Calculated properties

C₁₁H₁₂Cl₂N₆O (space group P1̄) was studied in r2SCAN+rVV10, where its shortest H–N distance equals 1.01 angstrom, its shortest C–H distance equals 1.08 angstrom, its shortest C–O distance equals 1.25 angstrom, its shortest C–N distance equals 1.31 angstrom, its shortest C–C bond length equals 1.39 angstrom and its shortest C–Cl distance equals 1.72 angstrom.
Within r2SCAN, TiMoIr₆ (space group P6̄m2) is found to have a reflectance at a wavelength of 450 nm of 65 %, a reflectance at a wavelength of 550 nm of 62 %, a reflectance at a wavelength of 633 nm of 60 % and a reflectance at a wavelength of 650 nm of 60 %.
Within MS-PBEl, Sn5SiC4 (space group R3m) (at 8 GPa) (remark: doubtful: the k-mesh, or the interpolation on it, may be too coarse) is found to have a density of states within about 0.2 eV of the Fermi energy of 0.320 states/eV per atom.
Within r2SCAN, Cs₃Cu₂₀Te₁₃ (space group Fm3̄) is found to have a shear elastic modulus of 17.8 GPa, an E-modulus of 48.2 GPa, a Poisson's ratio (μ) of 0.35, a density of 6.78 g/cm^3, an inverse volume compressibility of 54.0 GPa and a universal anisotropy index A^U of 0.95.
Ba2Au6Tl5In (space group Pm) was studied in AM05, where its density of states within about 0.4 eV of the Fermi energy equals 0.392 states/eV per atom.
Within r2SCAN, Hf₂ON₂ (space group P1) is found to have an energy above the convex hull of 6 meV/atom, a cohesive energy of 7.49 eV/atom, a density of 10.49 g/cm^3 and an E_form (SOC) of -2.460 eV/atom.
Within HSE06, a neutral As-on-In antisite (AsIn) in InAl₃AsSb₃ (space group Amm2) (32-atom cell, from the pure elements) (remark: doubtful: it includes the strain energy of another functional's geometry) is found to have an E_f of 1.9 eV.
In₄HgSeTe₂ (space group P2/m) was studied in HSE06, where its lowest optical-branch frequency at the BZ center (negative for an imaginary mode) equals 24.78 cm-1.
Within r2SCAN+U, the (101̄1) CaTiMo(AsO₄)₃ surface (space group R3c) is found to have a surface energy γ of 0.7 J/m^2.
Within r2SCAN, Sc₃Mg₂ (space group P4/mmm) is found to have a logarithmic volume derivative of the magnetic moment of 0.41 and an inverse volume compressibility of 52.6 GPa.
Within r2SCAN, La2Ag3Au (space group Pmm2) is found to have a reflectance at a wavelength of 450 nm of 50 %, a reflectance at a wavelength of 550 nm of 57 %, a reflectance at a wavelength of 633 nm of 65 % and a reflectance at a wavelength of 650 nm of 68 %.
CaGe3S4 (space group Pm) was studied in GW (G0W0@r2SCAN), where its calculated min. direct gap equals 1.082 eV.
MgPdBi (space group F-43m) was studied in PBEsol with spin–orbit coupling, where its Tc using a Morel–Anderson pseudopotential μ* of 0.10 equals 0.00 K and its Tc using a Morel–Anderson pseudopotential μ* of 0.16 equals 0.00 K.
Within PBEsol, tetragonal strontium nickel tungstate (+2% uniaxial strain along [001]) is found to have a cell volume per atom of 12 Å³ per atom. In experiments on unstrained Sr2NiWO6 (I4/m), the volume is 12.22 Å³/atom (diffraction).
Within HSE06, SrTaIr₂Al (space group I4̄m2) is found to have a calculated energy gap of 0.0 eV.
Within r2SCAN, La₄Al₂S (space group C2/m) is found to have a resistivity–mean free path product along the worst axis of 38.3 ×10⁻¹⁶ Ω m² and a charge-current spin polarization Pj of -13 %.
Within r2SCAN, gittinsite (CaZrSi₂O₇) (at 300 K) is found to have a lattice thermal conductivity κL in the a direction of 3.3 W m⁻¹ K⁻¹, a κL along b of 2.5 W m⁻¹ K⁻¹ and a phonon thermal conductivity parallel to c of 4.0 W m⁻¹ K⁻¹.
Within r2SCAN, NaLiCdSiS2Se2 (space group P1) is found to have an effective mass of electrons of 0.25 mₑ.
Sr₆ScAl(BO₃)₆ (space group R3̄) (at 600 K) was studied in r2SCAN, where its median MFP of heat-carrying phonons equals 12 nm, its median velocity of the phonons responsible for heat conduction equals 3.3 km s⁻¹ and its median phonon lifetime (heat-carrying modes) equals 3.4 ps.
Within r2SCAN, the (001) SrNbO₃ surface (space group Pnma) (2 O termination above O) is found to have an average surface stress (fxx + fyy)/2 (positive in tension) of 0.6 N/m.
Within r2SCAN, the (001) Fe₂Be surface (space group I4/mcm) is found to have a surface energy γ of 2.8 J/m^2.
Within r2SCAN, PbCdF₄ (space group P4/mmm) is found to have a r2SCAN band gap before spin-orbit correction of 3.60 eV.
HfZr₃Se₈ (space group R3̄m) was studied in r2SCAN+rVV10 shifted to the HSE06 gap, where its calculated absorption onset energy minus bandgap equals 0.90 eV, its direct absorption onset at α = 10 μm⁻¹ equals 1.96 eV, its 589 nm absorption coefficient due to k-conserving transitions equals 14 per μm and its ideal solar cell efficiency for a 0.5 μm thick absorber with direct absorption only equals 13.9 %.
The (101) surface of Cu2ZnGeTe4 (space group I-4) (ending in Cu over Te, Cu, Te and Ge) was studied in r2SCAN+rVV10, where its electron work function equals 4.0 eV.